{"formula": "zincblende ZnS", "xc": "r2SCAN", "lattice thermal conductivity along a at 300 K by the Boltzmann equation in r2SCAN [W/(m K)]": 36.06, "lattice thermal conductivity along b at 300 K by the Boltzmann equation in r2SCAN [W/(m K)]": 36.06, "lattice thermal conductivity along c at 300 K by the Boltzmann equation in r2SCAN [W/(m K)]": 36.06, "free path beyond which half of the heat is carried at 300 K by the Boltzmann equation in r2SCAN [nm]": 289.8, "mean lattice thermal conductivity with one isotope of each element at 300 K by the Boltzmann equation in r2SCAN [W/(m K)]": 40.66, "share of the heat-carrying phonons' scattering that is by four-phonon collisions at 300 K by the Boltzmann equation in r2SCAN [%]": 18.5, "measured": "thermal conductivity = 27 W/(m K) (cubic, single crystal, undoped), thermal conductivity = 0.27 W/(cm K), or 27 W/(m K) (cubic, 300 K)"}
{"formula": "YScO2(O2)", "sg": "Cm, monoclinic", "xc": "r2SCAN", "lattice thermal conductivity along a at 300 K by the Boltzmann equation in r2SCAN [W/(m K)]": 13.72, "lattice thermal conductivity along b at 300 K by the Boltzmann equation in r2SCAN [W/(m K)]": 12.19, "lattice thermal conductivity along c at 300 K by the Boltzmann equation in r2SCAN [W/(m K)]": 11.18, "free path beyond which half of the heat is carried at 300 K by the Boltzmann equation in r2SCAN [nm]": 35.4, "mean lattice thermal conductivity with one isotope of each element at 300 K by the Boltzmann equation in r2SCAN [W/(m K)]": 12.35, "share of the heat-carrying phonons' scattering that is by four-phonon collisions at 300 K by the Boltzmann equation in r2SCAN [%]": 3.5}
{"formula": "Li2EuSiS4", "sg": "I-42m, tetragonal", "xc": "r2SCAN", "remark": "without scattering by spins", "lattice thermal conductivity along a at 300 K by the Boltzmann equation in r2SCAN [W/(m K)]": 3.10, "lattice thermal conductivity along b at 300 K by the Boltzmann equation in r2SCAN [W/(m K)]": 3.10, "lattice thermal conductivity along c at 300 K by the Boltzmann equation in r2SCAN [W/(m K)]": 2.76, "mean lattice thermal conductivity with one isotope of each element at 300 K by the Boltzmann equation in r2SCAN [W/(m K)]": 3.04, "lattice thermal conductivity in its best direction at 300 K by the Boltzmann equation in r2SCAN [W/(m K)]": 3.10}
{"formula": "Mg2Ga2Se5", "sg": "P-3m1, trigonal", "xc": "r2SCAN+rVV10", "lattice thermal conductivity along a at 300 K by the Boltzmann equation in r2SCAN [W/(m K)]": 7.49, "lattice thermal conductivity along b at 300 K by the Boltzmann equation in r2SCAN [W/(m K)]": 7.49, "lattice thermal conductivity along c at 300 K by the Boltzmann equation in r2SCAN [W/(m K)]": 1.00, "free path beyond which half of the heat is carried at 300 K by the Boltzmann equation in r2SCAN [nm]": 31.0, "mean lattice thermal conductivity with one isotope of each element at 300 K by the Boltzmann equation in r2SCAN [W/(m K)]": 5.46, "share of the heat-carrying phonons' scattering that is by four-phonon collisions at 300 K by the Boltzmann equation in r2SCAN [%]": 8.3}
{"formula": "Cd4SeS3", "sg": "Pmn21, orthorhombic", "xc": "r2SCAN+rVV10", "lattice thermal conductivity along a at 300 K by the Boltzmann equation in r2SCAN [W/(m K)]": 5.96, "lattice thermal conductivity along b at 300 K by the Boltzmann equation in r2SCAN [W/(m K)]": 5.62, "lattice thermal conductivity along c at 300 K by the Boltzmann equation in r2SCAN [W/(m K)]": 5.97, "free path beyond which half of the heat is carried at 300 K by the Boltzmann equation in r2SCAN [nm]": 139.5, "mean lattice thermal conductivity with one isotope of each element at 300 K by the Boltzmann equation in r2SCAN [W/(m K)]": 5.96, "share of the heat-carrying phonons' scattering that is by four-phonon collisions at 300 K by the Boltzmann equation in r2SCAN [%]": 35.5}
{"formula": "LaAsP4", "sg": "P21/m, monoclinic", "xc": "r2SCAN", "lattice thermal conductivity along a at 300 K by the Boltzmann equation in r2SCAN [W/(m K)]": 2.95, "lattice thermal conductivity along b at 300 K by the Boltzmann equation in r2SCAN [W/(m K)]": 5.55, "lattice thermal conductivity along c at 300 K by the Boltzmann equation in r2SCAN [W/(m K)]": 4.54, "free path beyond which half of the heat is carried at 300 K by the Boltzmann equation in r2SCAN [nm]": 53.2, "mean lattice thermal conductivity with one isotope of each element at 300 K by the Boltzmann equation in r2SCAN [W/(m K)]": 4.20, "share of the heat-carrying phonons' scattering that is by four-phonon collisions at 300 K by the Boltzmann equation in r2SCAN [%]": 5.1}
{"formula": "CdBeTe2", "sg": "I-42d, tetragonal", "xc": "r2SCAN+rVV10", "lattice thermal conductivity along a at 300 K by the Boltzmann equation in r2SCAN [W/(m K)]": 6.88, "lattice thermal conductivity along b at 300 K by the Boltzmann equation in r2SCAN [W/(m K)]": 6.88, "lattice thermal conductivity along c at 300 K by the Boltzmann equation in r2SCAN [W/(m K)]": 5.83, "free path beyond which half of the heat is carried at 300 K by the Boltzmann equation in r2SCAN [nm]": 161.3, "mean lattice thermal conductivity with one isotope of each element at 300 K by the Boltzmann equation in r2SCAN [W/(m K)]": 6.70, "share of the heat-carrying phonons' scattering that is by four-phonon collisions at 300 K by the Boltzmann equation in r2SCAN [%]": 13.6}
{"formula": "InAlO3", "sg": "P63/mmc, hexagonal", "xc": "r2SCAN", "lattice thermal conductivity along a at 300 K by the Boltzmann equation in r2SCAN [W/(m K)]": 30.14, "lattice thermal conductivity along b at 300 K by the Boltzmann equation in r2SCAN [W/(m K)]": 30.14, "lattice thermal conductivity along c at 300 K by the Boltzmann equation in r2SCAN [W/(m K)]": 26.21, "free path beyond which half of the heat is carried at 300 K by the Boltzmann equation in r2SCAN [nm]": 103.1, "mean lattice thermal conductivity with one isotope of each element at 300 K by the Boltzmann equation in r2SCAN [W/(m K)]": 28.88, "share of the heat-carrying phonons' scattering that is by four-phonon collisions at 300 K by the Boltzmann equation in r2SCAN [%]": 2.8}
{"formula": "antifluorite Na2Te", "xc": "r2SCAN", "lattice thermal conductivity along a at 300 K by the Boltzmann equation in r2SCAN [W/(m K)]": 3.87, "lattice thermal conductivity along b at 300 K by the Boltzmann equation in r2SCAN [W/(m K)]": 3.87, "lattice thermal conductivity along c at 300 K by the Boltzmann equation in r2SCAN [W/(m K)]": 3.87, "free path beyond which half of the heat is carried at 300 K by the Boltzmann equation in r2SCAN [nm]": 30.3, "mean lattice thermal conductivity with one isotope of each element at 300 K by the Boltzmann equation in r2SCAN [W/(m K)]": 3.90, "share of the heat-carrying phonons' scattering that is by four-phonon collisions at 300 K by the Boltzmann equation in r2SCAN [%]": 12.0}
{"formula": "CuZnGaTe3", "sg": "Cm", "xc": "r2SCAN+rVV10", "lattice thermal conductivity along a at 300 K by the Boltzmann equation in r2SCAN [W/(m K)]": 11.47, "lattice thermal conductivity along b at 300 K by the Boltzmann equation in r2SCAN [W/(m K)]": 12.86, "lattice thermal conductivity along c at 300 K by the Boltzmann equation in r2SCAN [W/(m K)]": 10.87, "free path beyond which half of the heat is carried at 300 K by the Boltzmann equation in r2SCAN [nm]": 138.5, "mean lattice thermal conductivity with one isotope of each element at 300 K by the Boltzmann equation in r2SCAN [W/(m K)]": 12.11, "share of the heat-carrying phonons' scattering that is by four-phonon collisions at 300 K by the Boltzmann equation in r2SCAN [%]": 15.8}
{"formula": "Ra3Ir2O9", "sg": "R-3c, rhombohedral", "xc": "r2SCAN", "remark": "without scattering by spins", "lattice thermal conductivity along a at 300 K by the Boltzmann equation in r2SCAN [W/(m K)]": 1.82, "lattice thermal conductivity along b at 300 K by the Boltzmann equation in r2SCAN [W/(m K)]": 1.82, "lattice thermal conductivity along c at 300 K by the Boltzmann equation in r2SCAN [W/(m K)]": 1.48, "mean lattice thermal conductivity with one isotope of each element at 300 K by the Boltzmann equation in r2SCAN [W/(m K)]": 1.72, "lattice thermal conductivity in its best direction at 300 K by the Boltzmann equation in r2SCAN [W/(m K)]": 1.82}
{"formula": "strontianite (SrCO3)", "sg": "Pnma", "xc": "r2SCAN", "lattice thermal conductivity along a at 300 K by the Boltzmann equation in r2SCAN [W/(m K)]": 3.50, "lattice thermal conductivity along b at 300 K by the Boltzmann equation in r2SCAN [W/(m K)]": 3.53, "lattice thermal conductivity along c at 300 K by the Boltzmann equation in r2SCAN [W/(m K)]": 3.49, "free path beyond which half of the heat is carried at 300 K by the Boltzmann equation in r2SCAN [nm]": 12.6, "mean lattice thermal conductivity with one isotope of each element at 300 K by the Boltzmann equation in r2SCAN [W/(m K)]": 3.56, "share of the heat-carrying phonons' scattering that is by four-phonon collisions at 300 K by the Boltzmann equation in r2SCAN [%]": 14.0, "measured": "thermal conductivity = 1.34 W/(m K) (polycrystal, 99% dense, 304 K, steady state)"}